EuCd2P2 (P-3m1): theory against experiment

Lattice constant c
- calculated, PBE0: 7.196 Å
- calculated, LAK: 7.247 Å
- calculated, vdW-DF3-opt2: 6.976 Å
- calculated, r²SCAN+D3: 7.05 Å
- calculated, DFT-HSE06: 7.202 Å
- calculated, BLYP: 7.311 Å
- calculated, DFT (LDA): 6.83 Å
- calculated, revPBE: 7.186 Å
- calculated, DFT-r2SCAN: 7.096 Å
- calculated, DFT-PBE: 7.073 Å
- calculated, r²SCAN+rVV10: 7.056 Å
- calculated, optB86b-vdW: 6.982 Å
- calculated, DFT-PBEsol: 6.919 Å
- calculated, revPBE+D3: 6.899 Å
- expt.: 7.177 Å (trigonal CaAl2Si2-type, 298 K, XRD)
- expt.: 7.179 Å (powder X-ray diffraction)

Lattice constant a
- calculated, DFT-PBE: 4.359 Å
- calculated, vdW-DF2: 4.495 Å
- calculated, PBE+D3: 4.296 Å
- calculated, r²SCAN+D4: 4.319 Å
- calculated, revPBE: 4.396 Å
- calculated, DFT-HSE06: 4.344 Å
- calculated, PBE0: 4.341 Å
- calculated, r²SCAN0: 4.333 Å
- calculated, vdW-DF-cx: 4.301 Å
- calculated, DFT-r2SCAN: 4.332 Å
- calculated, rVV10: 4.384 Å
- calculated, DFT-PBEsol: 4.281 Å
- calculated, rev-vdW-DF2: 4.331 Å
- calculated, DFT (LDA): 4.235 Å
- expt.: 4.325 Å (trigonal CaAl2Si2-type, 298 K, XRD)
- expt.: 4.324 Å (powder X-ray diffraction)

Net moment
- calculated, vdW-DF2: 1.39 μB/atom
- calculated, r²SCAN+D4: 1.4 μB/atom
- calculated, B3LYP: 1.4 μB/atom
- calculated, PBE+D3: 1.4 μB/atom
- calculated, DFT-PBE: 1.398 μB/atom
- calculated, vdW-DF-cx: 1.398 μB/atom
- calculated, DFT (LDA): 1.397 μB/atom
- calculated, optB86b-vdW: 1.398 μB/atom
- calculated, DFT-HSE06: 1.4 μB/atom
- calculated, BLYP: 1.394 μB/atom
- calculated, DFT-PBEsol: 1.399 μB/atom
- calculated, optB88-vdW: 1.398 μB/atom
- calculated, DFT-r2SCAN: 1.4 μB/atom
- calculated, PBE0: 1.4 μB/atom
- expt.: 1.38 μB (saturation moment per atom, trigonal CaAl2Si2-type, 1.8 K, magnetometry)

Band gap
- calculated, vdW-DF2: 0.00 eV
- calculated, revPBE+D3: 0.00 eV
- calculated, PBE0: 1.54 eV
- calculated, r²SCAN0: 1.90 eV
- calculated, DFT-PBEsol: 0.00 eV
- calculated, optB86b-vdW: 0.00 eV
- calculated, DFT-HSE06: 0.93 eV
- calculated, DFT-PBE: 0.00 eV
- calculated, vdW-DF-cx: 0.00 eV
- calculated, DFT (LDA): 0.00 eV
- calculated, r²SCAN+rVV10: 0.00 eV
- calculated, RPBE: 0.00 eV
- calculated, DFT-r2SCAN: 0.00 eV
- calculated, HSE06+D3: 0.96 eV
- expt.: 1.23 eV (4 K, infrared transmission edge)